First-principles data

We ran r2SCAN+U shifted to the HSE06 gap on Sr2Ti6O13 (space group C2/m) and found that its refractive index at 589 nm (at 33° from a) is 1.41, its refractive index at 589 nm (at 24° from c) is 2.24 and its refractive index at 589 nm (along b) is 2.34. When BaSc2Sb2 (space group I4/mmm) is calculated with r2SCAN+rVV10, the mean Bader basin volume (Ba) is 30.4 Å³, the mean Bader basin volume (Sc) is 14.7 Å³ and the mean Bader basin volume (Sb) is 47.5 Å³. When a H interstitial in Na2MgSi5O12 clinopyroxene is calculated with HSE06 hybrid DFT, the transition level above valence band (+1/-1) is 4.76 eV and the transition level below conduction band (+1/-1) is 2.24 eV. We ran r2SCAN meta-GGA on Ca2Pd4GaAs3 (space group P-4m2) and found that its states at the Fermi level per eV per atom of its element (Ca 3d) is 0.34, its states at the Fermi level per eV per atom of its element (Pd 4d) is 0.41, its states at the Fermi level per eV per atom of its element (Ga 4s) is 0.12, its states at the Fermi level per eV per atom of its element (Ga 4p) is 0.41, its states at the Fermi level per eV per atom of its element (As 4s) is 0.053 and its states at the Fermi level per eV per atom of its element (As 4p) is 0.58. We ran r2SCAN meta-GGA on Al2Si2O7 (space group C2/c) (600 K) and found that its lattice thermal conductivity is 9.6 W/(m K), its isotopically pure lattice thermal conductivity is 9.6 W/(m K), its lattice thermal conductivity in 100 nm grains is 6.5 W/(m K), its lattice thermal diffusivity is 2.9 mm²/s, its isochoric heat capacity is 3.35 MJ/(m³ K) and its heat capacity weighted anharmonic linewidth percent of frequency is 1.8. We ran r2SCAN meta-GGA on Y2NiAs2 (space group P63/mmc) and found that its unscreened plasma energy of free electrons is 2.15 eV, its least unscreened plasma energy over polarisations is 1.63 eV, its lowest plasmon is 0.58 eV, its width of clear window above plasmon is 0.00 eV, its sunlight absorbed by an opaque piece is 58 % and its daylight through a 10 nm film is 34 %. We ran r2SCAN meta-GGA on SrLa2IrO6 (space group P21/c) and found that its electron mass (along b) is 5.2 m_e and its electron mass (at 15° from the normal to the bc plane) is 22 m_e. When a neutral B interstitial in Ti3MoSi4 (space group Cmc21) (32 atoms per supercell) is calculated with DFT (PBEsol), the density of states within about 0.4 eV of the Fermi level is 0.562 states/eV per atom. We ran r2SCAN meta-GGA on Mn3Ir (space group Pmmn) and found that its log moment slope with log volume is 0.65 and its hydrostatic bulk modulus is 133 GPa. When InAlS2 (space group I4/mcm) is calculated with HSE06 hybrid DFT, the computed band gap is 0.00 eV. When a substitutional N impurity at the Te site in InGa2Te3 (space group C2/m) (Wyckoff position 4i (0.15, 0, 0.05)) is calculated with r2SCAN+rVV10 with HSE06 band edges, the emission width at 300 K (electron capture at charge 0) is 0.27 eV. When NiAs-type NiBi is calculated with r2SCAN meta-GGA, the shear modulus is 41.5 GPa, the Young's modulus is 110 GPa, the Poisson ratio is 0.32, the density is 11.6 g/cm³, the hydrostatic bulk modulus is 102 GPa and the universal anisotropy index is 0.21. We ran r2SCAN+rVV10 shifted to the HSE06 gap on KLiPa2Se5 (space group I4/mcm) and found that its refractive index at long wavelengths is 3.58, its electronic permittivity is 12.8, its refractive index at 589 nm is 2.67, its birefringence at long wavelengths is 1.447, its birefringence at 589 nm is 0.004 and its onset of direct absorption at 1 per μm is 0.76 eV. We ran r2SCAN meta-GGA on Zr9In2Sn (space group P4/mmm) and found that its field gradient Vzz (In) is 0.07 ×10²¹ V/m², its field gradient's asymmetry (In) is 0.00, its quadrupole coupling size (In) is 1.25 MHz, its highest NQR line (In) is 0.209 MHz, its field gradient Vzz (Sn) is 0.50 ×10²¹ V/m² and its field gradient's asymmetry (Sn) is 0.00. We ran r2SCAN with spin–orbit coupling on valence-band holes in Mg2Al2Te2S3 (space group P-3m1) and found that its Seebeck coefficient at 600 K (doping 1e+18 per cm³) is 505 μV/K, its Seebeck coefficient at 600 K (doping 1e+19 per cm³) is 310 μV/K, its Seebeck coefficient at 600 K (doping 1e+20 per cm³) is 134 μV/K and its Seebeck coefficient at 600 K (doping 1e+21 per cm³) is 39 μV/K. We ran r2SCAN with spin–orbit coupling on conduction-band electrons in orthorhombic Sb2Se3 (remark: The undoped crystal's own electrons and holes change the coefficient by 10 μV/K or more up to 10¹⁸ per cm³ at 900 K, and the second set's often at heavier doping and lower temperature too. Those values hang on the gap, and on giving electrons and holes the same relaxation time. r2SCAN usually makes a gap too narrow. HSE06 gives these bands a gap of 1.31 eV) and found that its Seebeck coefficient at 600 K (doping 1e+18 per cm³) is -592 μV/K, its Seebeck coefficient at 600 K (doping 1e+19 per cm³) is -394 μV/K, its Seebeck coefficient at 600 K (doping 1e+20 per cm³) is -201 μV/K and its Seebeck coefficient at 600 K (doping 1e+21 per cm³) is -55 μV/K. We ran r2SCAN meta-GGA on NbWIrPt (space group Pmmm) and found that its permittivity at 633 nm (ε1) is 5.6 and its permittivity at 633 nm (ε2) is 34. When ε-TiO is calculated with r2SCAN meta-GGA, the formation energy is -2.82 eV/atom. As measured, TiO (Fm-3m) has a formation enthalpy of -518.4 kJ/mol, or -2.6864 eV/atom (298 K, nonstoichiometric compound). When NaBa3Ir2O9 (space group P63/mmc) is calculated with HSE06 hybrid DFT, the computed least direct gap is 1.15 eV. We ran HISS on NbAs (space group Cmcm) and found that its computed band gap is 0.00 eV. Experiment gives NbAs (I41md) a band gap of 0 eV (a metal, no gap). When NiRu2Pt2 (space group I4/mmm) is calculated with r2SCAN with spin–orbit coupling, the spin magnetisation is 0.21 T. When Sr2OsH6 (space group Fm-3m) is calculated with r2SCAN meta-GGA, the bulk over shear modulus is 1.58, the longitudinal sound speed is 4.23 km/s, the transverse sound speed is 2.48 km/s, the mean sound speed is 2.75 km/s, the Debye temperature is 355 K and the minimum lattice thermal conductivity is 0.96 W/(m K). We ran r2SCAN meta-GGA on a (101) slab of tau-MnAl (space group P4/mmm) (remark: on (101), next to Al and Mn) and found that its barrier to splitting adsorbed N2 in r2SCAN is 1.50 eV, its barrier to splitting gaseous N2 in r2SCAN is 1.31 eV, its energy of N2's fragments side by side in r2SCAN is -1.02 eV and its transition-state energy for splitting N2 in r2SCAN is 1.308 eV. When MgZnAl (space group Pnma) is calculated with r2SCAN meta-GGA, the states at the Fermi level per eV per atom of its element (Zn 3d) is 0.007 and the states at the Fermi level per eV per atom of its element (Al 3p) is 0.24. We ran r2SCAN meta-GGA on Sc6InS4 (space group Cmcm) and found that its bulk modulus is 92 GPa. When Na2N2F (space group R-3m) is calculated with r2SCAN+rVV10 (remark: the magnetic order is undecided), the net magnetic moment is 0.06 μB/atom. We ran r2SCAN meta-GGA on a (102) slab of Ag2AlBS4 (space group I-4) (2 S termination above Ag2AlBS and, on the other side, S termination above Ag2AlBS) and found that its mean surface energy is 0.48 J/m², its filled surface states above valence top is 0.49 eV, its empty surface states below conduction bottom is 0.45 eV and its mean tensile surface stress averaged over directions is 0.3 N/m. When a (10-14) slab of FeAu2RhO4 (space group R-3m) is calculated with r2SCAN+U, the surface ionization energy is 4.95 eV. We ran r2SCAN+rVV10 on SrCaP2 (space group P-62m) and found that its rms displacement along one axis at 298 K (Sr) is 0.090 Å, its rms displacement along one axis at 298 K (Ca) is 0.092 Å and its rms displacement along one axis at 298 K (P) is 0.092 Å. When Al2SiO5 (space group C2/c) is calculated with r2SCAN+rVV10, the volume is 8.4 Å³/atom. In experiments on Al2SiO5 (P-1), the volume is 9.13 Å³/atom (diffraction). When Ru2FeAl (space group Fm-3m) is calculated with r2SCAN meta-GGA, the log moment slope with log volume is 0.73 and the hydrostatic bulk modulus is 231 GPa. When MgTiO2F2 (space group Pc) is calculated with r2SCANh (remark: without LO-TO splitting), the highest zone-center phonon frequency is 846 cm-1.